{"formula": "Co2NiAl3", "sg": "P3m1", "xc": "PBEsol+DMFT", "electronic heat capacity coefficient [mJ/(mol K²)]": 41.496}
{"formula": "WTiSi", "sg": "Pmmn", "xc": "PBEsol+DMFT", "electronic heat capacity coefficient [mJ/(mol K²)]": 4.170}
{"formula": "BaCrN2", "sg": "Cmce", "xc": "DFT-r2SCAN", "distance to the convex hull [meV atom⁻¹]": 29, "energy of cohesion [eV atom⁻¹]": 4.75, "N(E_F) [per eV per atom]": 0.19, "γ_band [mJ/(mol K²)]": 1.76, "mass density [g/cm³]": 5.56}
{"formula": "K2O", "sg": "Pnma", "xc": "r²SCAN, harmonic, at constant volume", "C_v (r2SCAN, harmonic, T = 298 K) [J/(mol K)]": 70.2, "measured": "K2O (Fm-3m): heat capacity 77.4 J/(mol K) (298.15 K)"}
{"formula": "La2Zn6Ge3", "sg": "P-62m", "xc": "DFT-r2SCAN", "Cv (T = 50 K) [J/(mol K)]": 104, "Cv (T = 100 K) [J/(mol K)]": 199, "Cv (T = 200 K) [J/(mol K)]": 251, "Cv (T = 298 K) [J/(mol K)]": 264, "Cv (T = 600 K) [J/(mol K)]": 272, "Cv (T = 1000 K) [J/(mol K)]": 274}
{"formula": "Lu2MoO6", "sg": "C2/c", "xc": "a learned potential, harmonic, at constant volume, without any electrons' part, on a structure that the potential relaxed and DFT didn't", "harmonic phonon heat capacity at 298 K calculated with a machine-learned potential [J/(mol K)]": 170.1}
{"formula": "Bi2WO4(TeO3)2", "sg": "C2/c", "xc": "r²SCAN+rVV10", "Cv (T = 50 K) [J/(mol K)]": 70, "Cv (T = 100 K) [J/(mol K)]": 147, "Cv (T = 200 K) [J/(mol K)]": 243, "Cv (T = 298 K) [J/(mol K)]": 294, "Cv (T = 600 K) [J/(mol K)]": 348, "Cv (T = 1000 K) [J/(mol K)]": 364}
{"formula": "Zr3Co2PtAl3", "sg": "P-62m", "xc": "DFT-r2SCAN", "distance to the convex hull [meV atom⁻¹]": 19, "energy of cohesion [eV atom⁻¹]": 5.49, "N(E_F) [per eV per atom]": 0.50, "γ_band [mJ/(mol K²)]": 10.71, "mass density [g/cm³]": 7.45, "formation energy with SOC [eV atom⁻¹]": -0.711}
{"formula": "MnFe6Ge6", "sg": "P6/mmm", "xc": "DFT-r2SCAN", "Cv (T = 50 K) [J/(mol K)]": 73, "Cv (T = 100 K) [J/(mol K)]": 188, "Cv (T = 200 K) [J/(mol K)]": 277, "Cv (T = 298 K) [J/(mol K)]": 302, "Cv (T = 600 K) [J/(mol K)]": 318, "Cv (T = 1000 K) [J/(mol K)]": 322}
{"formula": "CaRuO4", "sg": "P-1", "xc": "DFT-r2SCAN", "vibrational entropy S_vib at T = 50 K [J/(mol K)]": 7.8, "vibrational entropy S_vib at T = 100 K [J/(mol K)]": 31.2, "vibrational entropy S_vib at T = 200 K [J/(mol K)]": 81.6, "vibrational entropy S_vib at T = 298 K [J/(mol K)]": 123.6, "vibrational entropy S_vib at T = 600 K [J/(mol K)]": 213.0, "vibrational entropy S_vib at T = 1000 K [J/(mol K)]": 285.6}
{"formula": "K2HfIrO6", "sg": "Fm-3m", "xc": "DFT-r2SCAN", "distance to the convex hull [meV atom⁻¹]": 0.0, "energy of cohesion [eV atom⁻¹]": 5.30, "N(E_F) [per eV per atom]": 0.11, "γ_band [mJ/(mol K²)]": 2.5, "mass density [g/cm³]": 7.10, "formation energy with SOC [eV atom⁻¹]": -2.084}
{"formula": "Zr3Fe2Au", "case": "slab cut parallel to the (101) plane, ≈9-Å-thick layer, indices in the ordered crystal's lattice basis", "xc": "PBEsol+DMFT", "electronic heat capacity coefficient [mJ/(mol K²)]": 18.756}
{"formula": "V5RhIr4", "sg": "P4/mmm", "xc": "DFT-r2SCAN", "distance to the convex hull [meV atom⁻¹]": 49, "energy of cohesion [eV atom⁻¹]": 6.26, "N(E_F) [per eV per atom]": 0.88, "γ_band [mJ/(mol K²)]": 20.7, "mass density [g/cm³]": 13.67, "binding energy per atom relative to free atoms (SOC included) [eV atom⁻¹]": 5.92}
{"formula": "LaYSc2S4", "sg": "P2/m", "xc": "DFT-r2SCAN", "distance to the convex hull [meV atom⁻¹]": 51, "energy of cohesion [eV atom⁻¹]": 5.68, "N(E_F) [per eV per atom]": 0.50, "γ_band [mJ/(mol K²)]": 9.36, "mass density [g/cm³]": 4.54}
{"formula": "MnAl2", "sg": "P4/mmm", "xc": "PBEsol+DMFT", "electronic heat capacity coefficient [mJ/(mol K²)]": 21.450}
{"formula": "La2Pt4Sn3Sb", "sg": "P-4m2", "xc": "DFT-r2SCAN", "distance to the convex hull [meV atom⁻¹]": 57, "energy of cohesion [eV atom⁻¹]": 5.25, "N(E_F) [per eV per atom]": 0.52, "γ_band [mJ/(mol K²)]": 12.2, "mass density [g/cm³]": 11.14, "formation energy with SOC [eV atom⁻¹]": -0.935}
{"formula": "LaNiO3", "sg": "R-3c", "xc": "PBEsol+DMFT", "electronic heat capacity coefficient [mJ/(mol K²)]": 9.250, "measured": "Sommerfeld coefficient 11.7 mJ/(mol K²) (on a single crystal)"}
{"formula": "Ba2PtGa", "sg": "R3m", "xc": "r²SCAN+rVV10", "distance to the convex hull [meV atom⁻¹]": 28, "energy of cohesion [eV atom⁻¹]": 4.08, "N(E_F) [per eV per atom]": 0.80, "γ_band [mJ/(mol K²)]": 7.52, "mass density [g/cm³]": 6.00, "formation energy with SOC [eV atom⁻¹]": -0.663}
{"formula": "NiGeS3", "sg": "P-31m", "xc": "PBEsol+DMFT", "electronic heat capacity coefficient [mJ/(mol K²)]": 18.755}
{"formula": "Mn2(PO4)Cl", "sg": "Pna21", "xc": "r²SCAN+U", "Cv (T = 50 K) [J/(mol K)]": 31.2, "Cv (T = 100 K) [J/(mol K)]": 76.0, "Cv (T = 200 K) [J/(mol K)]": 122.4, "Cv (T = 298 K) [J/(mol K)]": 147.2, "Cv (T = 600 K) [J/(mol K)]": 179.2, "Cv (T = 1000 K) [J/(mol K)]": 191.2}
{"formula": "Ni3Sn2 in which Au and Bi respectively replace 1 of 12 Ni and 3 of 8 Sn atoms", "xc": "DFT-r2SCAN", "remark": "it fails the test of stability", "volume change on formation from the elements [%]": -16.04, "heat of formation [eV/atom]": -0.0818, "signed distance to the convex hull of competing phases (negative if stable) [eV/atom]": 0.0844}
{"formula": "HfZr3Cr2Mn6", "sg": "R3m", "xc": "PBEsol+DMFT", "electronic heat capacity coefficient [mJ/(mol K²)]": 73.49}
{"formula": "Sr2Pd4Ga3Al", "sg": "P-4m2", "xc": "DFT-r2SCAN", "distance to the convex hull [meV atom⁻¹]": 30, "energy of cohesion [eV atom⁻¹]": 3.97, "N(E_F) [per eV per atom]": 0.50, "γ_band [mJ/(mol K²)]": 11.9, "mass density [g/cm³]": 6.97}
{"formula": "BaLa2S4", "sg": "I-42d", "xc": "r²SCAN+rVV10", "vibrational entropy S_vib at T = 50 K [J/(mol K)]": 25.2, "vibrational entropy S_vib at T = 100 K [J/(mol K)]": 81.9, "vibrational entropy S_vib at T = 200 K [J/(mol K)]": 175.0, "vibrational entropy S_vib at T = 298 K [J/(mol K)]": 238.7, "vibrational entropy S_vib at T = 600 K [J/(mol K)]": 357.0, "vibrational entropy S_vib at T = 1000 K [J/(mol K)]": 445.2}
{"formula": "La2Sn2O5", "sg": "P21/m", "xc": "PET-MAD, harmonic, on a structure that the potential relaxed and DFT didn't", "upper-to-lower edge frequency ratio of the lowest phonon band gap (machine-learning potential, 1 if no gap)": 1.04, "ZPE (MLIP) [meV atom⁻¹]": 46.7, "vibrational contribution to the entropy at T = 298 K (ML potential) [J/(mol K)]": 243.9}
{"formula": "MnSb3(PO4)4", "sg": "Pm", "xc": "r²SCAN+U", "distance to the convex hull [meV atom⁻¹]": 86, "N(E_F) [per eV per atom]": 0.15, "γ_band [mJ/(mol K²)]": 8.4, "mass density [g/cm³]": 4.16, "formation energy with SOC [eV atom⁻¹]": -2.097}
{"formula": "orthorhombic CaVO3", "sg": "Pnma", "xc": "r²SCAN+U", "vibrational entropy S_vib at T = 50 K [J/(mol K)]": 3.0, "vibrational entropy S_vib at T = 100 K [J/(mol K)]": 18.0, "vibrational entropy S_vib at T = 200 K [J/(mol K)]": 57.0, "vibrational entropy S_vib at T = 298 K [J/(mol K)]": 92.0, "vibrational entropy S_vib at T = 600 K [J/(mol K)]": 168.0, "vibrational entropy S_vib at T = 1000 K [J/(mol K)]": 229.0}
{"formula": "TaCoCu4", "sg": "F-43m", "xc": "PBEsol+DMFT", "electronic heat capacity coefficient [mJ/(mol K²)]": 4.734}
{"formula": "Cu3Zn", "sg": "Pmmn", "xc": "DFT-r2SCAN", "distance to the convex hull [meV atom⁻¹]": 0.0, "energy of cohesion [eV atom⁻¹]": 3.36, "N(E_F) [per eV per atom]": 0.25, "γ_band [mJ/(mol K²)]": 2.40, "mass density [g/cm³]": 8.94}
{"formula": "dititanium trioxide (Ti2O3)", "sg": "C2/m", "xc": "PBEsol+DMFT", "electronic heat capacity coefficient [mJ/(mol K²)]": 7.730}
{"formula": "YbAgBi", "sg": "P63mc", "xc": "r²SCAN+rVV10", "distance to the convex hull [meV atom⁻¹]": 16, "energy of cohesion [eV atom⁻¹]": 3.26, "N(E_F) [per eV per atom]": 0.18, "γ_band [mJ/(mol K²)]": 1.26, "mass density [g/cm³]": 10.66, "formation energy with SOC [eV atom⁻¹]": -0.568}
{"formula": "Mn4Al13Si4", "sg": "F-43m", "xc": "DFT-r2SCAN", "distance to the convex hull [meV atom⁻¹]": 48, "energy of cohesion [eV atom⁻¹]": 3.87, "N(E_F) [per eV per atom]": 0.24, "γ_band [mJ/(mol K²)]": 11.6, "mass density [g/cm³]": 3.64}